{"formula": "zinc-blende BP", "sg": "F-43m", "case": "+0.75% biaxial strain in the (110) plane", "xc": "GFN1-xTB (tight binding)", "hole eff. mass (directional harmonic avg.) [m_0]": 0.237, "strain energy per atom [meV per atom]": 1.668, "⟨σ∥⟩ (tension positive) [GPa]": 2.939}
{"formula": "Ni2Al2Si", "sg": "P-3m1", "xc": "PBE", "D_calc [g/cm3]": 4.98, "decomposition energy ΔEd (compound minus competing phases) [meV per atom]": -20, "cohesive energy [eV atom⁻¹]": 4.75, "density of states at the Fermi energy [per eV per atom]": 0.26}
{"formula": "BiO2", "sg": "C2/c", "xc": "r2SCAN+rVV10", "D_calc [g/cm3]": 9.54, "decomposition energy ΔEd (compound minus competing phases) [meV per atom]": -13, "cohesive energy [eV atom⁻¹]": 3.92}
{"formula": "alpha-uranic oxide", "sg": "P-3m1", "experimental value": "UO3 (P21): band gap 2.17 eV (experimental value quoted from Idriss)", "xc": "HSE06", "calculated smallest direct gap [eV]": 3.26}
{"formula": "portlandite CaH2O2", "case": "2D slab, 3-layer-thick film", "xc": "MACE-MPA-0+D3(BJ) (machine-learned potential)", "cleavage energy Ecl [J m-2]": 0.42}
{"formula": "CsKPdF6", "sg": "F-43m", "xc": "PBEsol", "total (electronic + ionic) dielectric constant": 11.3}
{"formula": "V3Re", "sg": "Pm-3n", "xc": "PBE", "ΔHf [eV atom⁻¹]": -0.18}
{"formula": "RbSbBr2F2", "sg": "P21/m", "xc": "r2SCAN", "net magnetic moment μ [μB/atom]": 0.00}
{"formula": "potassium lutetium sulfide (KLuS2)", "sg": "R-3m", "xc": "r2SCAN", "D_calc [g/cm3]": 4.68, "decomposition energy ΔEd (compound minus competing phases) [meV per atom]": -185, "cohesive energy [eV atom⁻¹]": 4.91}
{"formula": "sulphuric acid (H2SO4)", "sg": "C2/c", "xc": "r2SCAN+D4", "D_calc [g/cm3]": 2.20, "decomposition energy ΔEd (compound minus competing phases) [meV per atom]": -32}
{"formula": "Lu(SeO3)F", "sg": "P2_1/m", "xc": "r2SCAN", "D_calc [g/cm3]": 5.56, "decomposition energy ΔEd (compound minus competing phases) [meV per atom]": 2, "cohesive energy [eV atom⁻¹]": 5.25}
{"formula": "digold sulfide (Au2S)", "sg": "Pn-3m", "experimental value": "density 11 g/cm³ (cubic, 298 K)", "xc": "HSEsol", "calculated smallest direct gap [eV]": 2.70, "D_calc [g/cm3]": 9.80}
{"formula": "fcc platinum", "case": "under 10 GPa pressure", "experimental value": "Pt (Fm-3m) at ambient pressure: volume 15.08 Å³/atom (diffraction)", "xc": "PBE", "cell volume per atom [Å3/atom]": 15.1}
{"formula": "K2MgH4", "sg": "I4/mmm", "xc": "r2SCAN", "ΔHf [eV atom⁻¹]": -0.35}
{"formula": "iodic anhydride (I2O5)", "sg": "P2_1/c", "xc": "HSE06", "calculated smallest direct gap [eV]": 4.06}
{"formula": "Be2SnF6", "sg": "C2", "xc": "r2SCAN+rVV10", "D_calc [g/cm3]": 3.59, "decomposition energy ΔEd (compound minus competing phases) [meV per atom]": 27, "cohesive energy [eV atom⁻¹]": 4.98}
{"formula": "TiNiAs", "sg": "P-62m", "case": "NSP calculation", "xc": "r2SCAN", "D_calc [g/cm3]": 7.36, "cohesive energy [eV atom⁻¹]": 4.86, "density of states at the Fermi energy [per eV per atom]": 1.09}
{"formula": "surface of HO–Si(NH)–CH2–Si–OH dimers strained by +0.5%", "xc": "PBE", "ΔE(strain + steric) [eV per dimer]": 1.04}
{"formula": "AuGaSn", "sg": "P2_13", "xc": "r2SCAN+rVV10", "cell volume per atom [Å3/atom]": 22.3}
{"formula": "KNbWO6", "sg": "Ima2", "xc": "HSE06", "remark": "without LO-TO splitting", "highest-frequency Γ mode without LO–TO splitting [cm^-1]": 997}
{"formula": "Rh3BiH", "sg": "Pm-3m", "xc": "r2SCAN", "D_calc [g/cm3]": 13.05, "decomposition energy ΔEd (compound minus competing phases) [meV per atom]": -2, "cohesive energy [eV atom⁻¹]": 4.27, "density of states at the Fermi energy [per eV per atom]": 0.61}
{"formula": "palladium(IV) fluoride (PdF4)", "sg": "R3", "xc": "r2SCAN", "ΔHf [eV atom⁻¹]": -1.29}
{"formula": "CaGaSn", "sg": "P6_3/mmc", "xc": "r2SCAN", "width of the energy window where the principal components of Re ε differ in sign [eV]": 0.00, "CIE 1976 a,b chroma": 1, "perceptual lightness L*": 81, "a*": 1, "CIE 1976 colour parameter b*": 0.00, "minimum plasma energy over polarizations [eV]": 1.60}
{"formula": "Fe5B", "sg": "Cmcm", "case": "double counting: fixed, kelvin: 600", "xc": "PBEsol+DMFT at 600 K with a fixed double counting, paramagnetic", "energy gap from paramagnetic DMFT [eV]": 0.0, "local magnetic moment at long times in dynamical mean-field theory [μ_B]": 1.9, "DMFT instantaneous local magnetic moment [μ_B]": 2.39}